[DFT-HSE06] La₂FeZnO₆ (R3̄), at a pressure of 10 GPa: maximum site-projected spin moment = 1.850 μB
[rVV10] ruthenium(III) bromide (C2/m): maximum site-projected spin moment = 0.749 μB [experimental value: RuBr3 (BiI3-type honeycomb, R-3): ordered moment 0.74 μB (for Ru, 3 K, neutron powder diffraction)]
[optB86b-vdW] SrMn₂Ge₂ (Fmmm) (remark: doubtful: the result may owe much to the strain of another method's geometry): maximum site-projected spin moment = 3.251 μB
[DFT-HSE06] Ba2SrRuS6 (I4/m): maximum site-projected spin moment = 0.008 μB
[r2SCAN+rVV10] MgMn2F6 (R-3), (0001) surface, 10.1 Å film: maximum site-projected spin moment = 4.415 μB
[DFT-HSE06] BaIrGeO₆ (P312), +2% biaxial strain parallel to (0001): maximum site-projected spin moment = 1.576 μB